Experimental results

Experiments find that CaH4C2S2N2O2 (Pnma, Z = 4, diffraction) has a unit-cell volume of 735.4 Å³. Experiment gives CdCr2O4 (H1_1 (spinel type), Fd-3m, Z = 8, diffraction) a unit-cell volume of 636.1 Å³. Experiment gives NdSF (P4/nmm, Z = 2, diffraction) a unit-cell volume of 106.5 Å³. Experiment gives Cr (gamma-Cr (A12, alpha-Mn type), I-43m, 58 atoms per cell) a unit-cell volume of 663.1 Å³. Experiment gives KBe3ZnF9 (P-6c2, Z = 2, diffraction) a unit-cell volume of 361.2 Å³. Experiments find that Rb2CrF5 (Pnma, 32 atoms per cell, diffraction) has a unit-cell volume of 515.5 Å³. Experiment gives ZrTe2 (octahedral coordination, P-3m1, Z = 1) a unit-cell volume of 89.59 Å³. Experiment gives PuRu2 (Cu2Mg type, Fd-3m, 24 atoms per cell, Pu-rich) a unit-cell volume of 417.8 Å³. Experiment gives Zr6BI12 (R-3, hexagonal axes, Z = 3, diffraction) a unit-cell volume of 1827 Å³. Experiments find that CeC2 (C11_a, I4/mmm, 6 atoms per cell) has a unit-cell volume of 97.71 Å³. Experiments find that KLa5C2Cl10 (P21/c, 72 atoms per cell, diffraction) has a unit-cell volume of 1918 Å³. Experiment gives Zr2K(PO4)3 (rhombohedral, R-3c, hexagonal axes, 108 atoms per cell) a unit-cell volume of 1570 Å³. Experiment gives CuPH4C4SBrO4 (P21/c, Z = 4, 291 K, diffraction) a unit-cell volume of 807.6 Å³. Experiments find that Ba2ErNbO6 (Fm-3m, 40 atoms per cell, X-ray Rietveld refinement) has a unit-cell volume of 594.8 Å³. Experiment gives NaSe2 (I-42d, 48 atoms per cell, diffraction) a unit-cell volume of 1269 Å³. Experiment gives K2ReCl6 (K2PtCl6 type, Fm-3m, 36 atoms per cell) a unit-cell volume of 939.8 Å³.